First-principles data

crystal  space group  system  measured  theory  remark  result
TaAlO4  F-43m  -  -  PBEsol+U  -  lowest zone-center optical phonon frequency (negative if imaginary) 54.40 cm⁻¹
AlY3GeO8  Cm  -  -  rVV10  -  calculated band gap 2.63 eV
NiNa2O2  R-3m  on the lattice of Ag2NiO2  -  HISS  doubtful: it relaxed to a cell whose proportions differ from the given one's by over 8%  average DOS within approximately ±0.2 eV of the Fermi level 0.186 states/eV per atom; electron spin polarization in an energy window around E_F 80.99 %; largest on-site spin moment 1.693 Bohr magnetons
AlPt2Sc4  R-3m  -  -  r2SCAN  -  C11 158 GPa; C12 102 GPa; C13 72.0 GPa; C33 166 GPa; C44 48.7 GPa; C14 -0.8 GPa
AlCoMn2  F-43m  Ag_Mn center (next to 4 Al and 4 Mn), 25% Ag  -  r2SCAN  -  M_tot per cell 13.99 Bohr magnetons; largest on-site spin moment 3.753 Bohr magnetons
RbPbTaO4  P21/m  -  -  r2SCAN  -  electron effective mass along [100] 0.55 mₑ; electron effective mass along the b axis 0.72 mₑ
CrMn15O32  C2/m  -  -  r2SCAN+U  -  mean Bader atomic volume of manganese 6.8 Å³; mean Bader atomic volume of chromium 6.9 Å³; mean Bader atomic volume of oxygen 13.1 Å³
SnScO2  R-3m  -  -  r2SCAN  -  D(E_F) with spin-orbit interaction 0.10 per eV per atom
InSc2N3  C2/m  -  -  BEEF-vdW  -  heat of formation -1.12 eV per atom
AlGaLu3N5  I4mm  on the lattice of Sc3GaAlN5  -  PET-OMat-S (machine-learned potential)  -  lowest zone-center optical phonon frequency (negative if imaginary) -126.6 cm⁻¹
LaBaON  Pca21  -  -  r2SCAN  -  barium phonon band centre 98 cm⁻¹; lanthanum phonon band centre 129 cm⁻¹; oxygen phonon band centre 262 cm⁻¹; nitrogen phonon band centre 344 cm⁻¹
AlNi5  P-62m  (10-10) surface plane, 7.4 Å film  -  r2SCAN  -  E_surf 2.55 J/m²
PdEuF6  R-3  -  -  r2SCAN  -  E_hull 90 meV/atom; cohesive energy E_c 4.09 eV per atom; density 4.94 g/cm3
LiAgSb  F-43m  -  -  r2SCAN  -  density 6.05 g/cm3; formation energy with respect to competing phases 38 meV/atom; density of states at the Fermi energy 0.42 per eV per atom
Ga2ZnCoLa  P4/mmm  -  -  r2SCAN  -  incompressibility 88 GPa
Al3Cu2IrSc3  P-62m  -  -  MACE-MPA-0 (machine-learned potential)  -  incompressibility 90 GPa
CuIrF6  C2/c  -  -  r2SCAN+U  -  net magnetization 0.00 Bohr magnetons per atom
SnMgCs2Br6  Fm-3m  -  -  r2SCAN+rVV10  -  heat of formation -1.61 eV per atom
GaTa2C MAX phase  P63/mmc  at 600 K  -  r2SCAN  -  median phonon mean free path for heat conduction 21 nm; median v_g of heat-carrying phonons 2.2 km s⁻¹; median phonon scattering time for heat-carrying modes 10 ps
Zn4YSi2  Cmmm  -  -  r2SCAN  -  calculated band gap 0.00 eV
AlIr2Mg2  Immm  (010) surface plane, 8.3 Å film  -  WC  -  average DOS within approximately ±0.2 eV of the Fermi level 0.902 states/eV per atom
Ag2Te2O7  Imma  -  -  HSE06 + SOC  -  intrinsic a-axis conductivity per unit relaxation time (σ_a/τ) at T = 600 K 0.027 ×10¹⁸ per Ω m s; intrinsic a-axis conductivity per unit relaxation time (σ_a/τ) at T = 900 K 0.37 ×10¹⁸ per Ω m s; conductivity-to-relaxation-time ratio (undoped, b direction, 600 K) 0.032 ×10¹⁸ per Ω m s; conductivity-to-relaxation-time ratio (undoped, b direction, 900 K) 0.44 ×10¹⁸ per Ω m s; σ_c/τ (undoped, 600 K) 0.017 ×10¹⁸ per Ω m s; σ_c/τ (undoped, 900 K) 0.24 ×10¹⁸ per Ω m s
ordered KGa0.5Al0.5F3  R-3  -  -  r2SCAN  -  energy separation between the two highest valence bands 2.39 eV
SnCu4Sb  F-43m  -  -  r2SCAN  -  DOS at E_F 0.28 per eV per atom
PtNbSe4  Cm  -  -  r2SCAN+rVV10  -  ρλ product along the least favorable axis 101 ×10⁻¹⁶ Ω m²
diamond cubic Si  Fd-3m  C on Si's site next to interstitial Cu  -  HSE06  C_Si–Cu_i(0) is lower with its parts further apart  metastable trap level E_t − E_v (+/0) 1.00 eV; metastable trap depth E_c − E_t (+/0) 0.14 eV
AlSc2K3Sb3H3  R3  -  -  PET-MAD-S 1.6+D3(BJ) (machine-learned potential)  -  heat of formation -0.55 eV per atom
PbFCl-type BaBrF  -  -  refractive index = 1.724 (powder, at 589 nm, along c, grain immersion in white light)  r2SCAN+rVV10 shifted to the HSE06 gap  -  refractive index n (λ → ∞) 1.77; high-frequency relative permittivity 3.14; n at 589 nm 1.80; optical birefringence (λ → ∞) 0.015; birefringence at 589 nm 0.016; Abbe no. 45
La3N2Cl  P63/mmc  -  -  r2SCAN  -  shortest La–N bond length 2.47 Å; shortest La–Cl bond length 3.16 Å
MoNbCa2O6  P21/c  -  -  r2SCAN+U  -  heat of formation -3.02 eV per atom
RhIrP6  C2/m  -  -  r2SCAN  -  interband absorption edge 1.60 eV; solar-weighted absorptance of an optically thick sample 61 %; luminous transmittance of a 10 nm thick film 40 %; hyperbolic spectral bandwidth Δ(ħω) 0.00 eV; mean ε2 over 800–2500 nm (interband only, no Drude term) 0.43
NbTlF8  P-1  -  -  HSE06  -  calculated min. direct gap 4.56 eV; calculated band gap including spin-orbit coupling 4.51 eV